1. Mg4SiS6 (space group Cc): DFT (r2SCAN) ΔH_f -1.41 eV per atom
2. La6Al2SiS14 (space group P3): r2SCAN shifted to the HSE06 gap long-wavelength refractive index 2.46, ε_inf 6.08, real part of the complex refractive index at 589 nm 2.60, double refraction at long wavelengths 0.048, optical birefringence at 589 nm 0.056, Abbe coefficient 14
3. Sr11Mg2Si10 (001) (space group C2/m), terminated by half a layer of Sr, with Si beneath: DFT (r2SCAN) electron work function 2.91 eV
4. CsRb2ZnH5 (space group I4/mcm): hybrid DFT (HSE06) theoretical minimum vertical gap between the valence and conduction bands 3.88 eV, theoretical band gap including spin-orbit coupling 3.87 eV
5. BaTcN3 (space group Cmcm): SevenNet-l3i5 (machine-learned potential) lowest optical-branch frequency at the BZ center (negative for an imaginary mode) -71.19 cm-1
6. vertical MoSeTe/WSTe heterostructure of monolayers: r2SCAN+rVV10 interlayer adhesion energy 17.77 meV/Å^2, interlayer distance 3.991 Å, dipole-induced potential step at the interface 0.029 eV
7. Cu2SnS3 (dicopper tin trisulfide) (space group Imm2), P = 12 GPa: hybrid DFT (HSE06) theoretical energy gap 0.87 eV
8. Y2CuGa (space group Fm-3m): HISS atomic volume 22.2 A^3/atom
9. La3BeTiS7 (space group P6_3): DFT (r2SCAN) Θ_CW -127 K
10. AgCuSiTe3 (space group Cc): r2SCANh atomic volume 28.0 A^3/atom
11. B1 neodymium monosulfide (100) with a tetragonal PdHg(101) overlayer: r2SCAN+rVV10 work of separation per unit area 1.46 J m-2, shortest film–substrate distance 2.45 Å, Φ(PdHg) − Φ(NdS) 2.40 eV
12. BeTe (beryllium telluride) (space group P-3m1): HSE06+D3 (remark: without LO-TO splitting) ω_max(Γ) 490 cm-1; vs experiment: BeTe (F-43m): highest zone-centre phonon = 461 cm⁻¹ (film, Raman scattering)
13. Mn2Se3 (space group C2/m): DFT (r2SCAN) ΔH_f -0.78 eV per atom
14. Sc2MnNbO7 (space group Cm): DFT (PBEsol) B_0 118 GPa
15. BaSr2As4 (space group Fdd2), electrons: r2SCAN + spin-orbit coupling (remark: The undoped crystal's own electrons and holes change the coefficient by 10 μV/K or more up to 10¹⁹ per cm³ at 900 K, and the second set's often at heavier doping and lower temperature too. Those values hang on the gap, and on giving electrons and holes the same relaxation time. r2SCAN usually makes a gap too narrow. HSE06 gives these bands a gap of 1.11 eV) maximum PF/τ at 300 K with a Seebeck coefficient of at least 100 μV/K in magnitude 4.6 ×10¹⁰ W/(m K² s), maximum PF/τ at 600 K with a Seebeck coefficient of at least 100 μV/K in magnitude 16 ×10¹⁰ W/(m K² s)
16. Be2Si2PBi3 (space group C2): PET-OMat-S (machine-learned potential) ΔH_f 0.20 eV per atom
17. Cs3Pt2O4 (space group Cmcm): DFT (r2SCAN) magnetization M 0.00 μB per atom
18. CaAg2Bi2 (space group P2_1/m): r2SCAN+rVV10 N(E_F) with SOC 0.25 per eV per atom
19. BaLaBi2S6 (space group P21/c): r2SCAN+rVV10 density of states effective mass for electrons 2.5 m_e, effective conduction band density of states (300 K) 1e+20 cm^-3, spacing of the two lowest CBs 0.00 eV, effective hole mass 1.2 m_e, m_dh* 2.4 m_e, effective density of states for holes at T = 300 K 9.1e+19 cm^-3
20. Zr2VFe5B2 (space group P4/mbm): DFT (r2SCAN) EFG V_zz (Zr) 5.31 ×10²¹ V/m², η of the EFG at Zr 0.97, absolute value of the nuclear quadrupole coupling constant of zirconium 22.6 MHz, maximum zirconium nuclear quadrupole resonance (NQR) frequency 6.01 MHz, EFG V_zz (V) -1.19 ×10²¹ V/m², η of the EFG at V 0.09
21. Y2CI2 (space group P-3m1): BEEF-vdW ΔH_f -1.15 eV per atom
22. LaCoH6 (space group R-3m), biaxially strained by -0.5% in the (0001) plane: DFT (LDA) lowest optical-branch frequency at the BZ center (negative for an imaginary mode) 109.6 cm-1, mean clamped-ion dielectric constant 8.770, mean long-wavelength refractive index 2.962, optical birefringence (extraordinary minus ordinary) 0.045
23. Fe3Si (triiron silicide) (space group Fm-3m): DFT (PBEsol) 300 K current-weighted mean free path of conduction electrons 4.9 nm, current spin polarization (majority spin positive) 11 %
24. ordered Ta0.5Nb0.5Co (010) (space group P2_1/m), film 7.8 angstroms in thickness: DFT (PBEsol) surface energy σ 2.83 J m-2
25. Ca5As3F (space group I4/mcm), holes: r2SCAN + spin-orbit coupling 300 K Seebeck coefficient when doped to 1e+18 carriers per cubic centimeter 405 μV K⁻¹, 300 K Seebeck coefficient when doped to 1e+19 carriers per cubic centimeter 218 μV K⁻¹, 300 K Seebeck coefficient when doped to 1e+20 carriers per cubic centimeter 97 μV K⁻¹, 300 K Seebeck coefficient when doped to 1e+21 carriers per cubic centimeter 36 μV K⁻¹
26. TiTaO4 (space group I-4m2): DFT (PBEsol) atomic volume 12.2 A^3/atom
27. TlPuSn2I8 (space group P2/m): r2SCAN+U unsigned on-site spin magnetic moment (Pu, w/ SOC) 4.76 Bohr magnetons, net spin magnetic moment including spin–orbit interaction 4.86 μB per formula unit
28. VOCl (vanadium oxymonochloride) (space group Pmmn): vdW-DF3-opt2 (remark: in its own antiferromagnetic order) magnetization M 0.00 μB per atom
29. Sc2AuZn (001) (space group P4/mmm), AuZn-terminated, with 2 Sc beneath: DFT (r2SCAN) electron work function 4.34 eV
30. BaCu3NbO5 (space group P1): DFT (r2SCAN) theoretical energy gap 0.89 eV
31. La3YNi4 (space group Pmm2): DFT (r2SCAN) B_0 59 GPa
32. PbFePuO5 (space group C2/c): r2SCAN+U unsigned on-site spin magnetic moment (Fe, w/ SOC) 3.75 Bohr magnetons, unsigned on-site spin magnetic moment (Pu, w/ SOC) 2.63 Bohr magnetons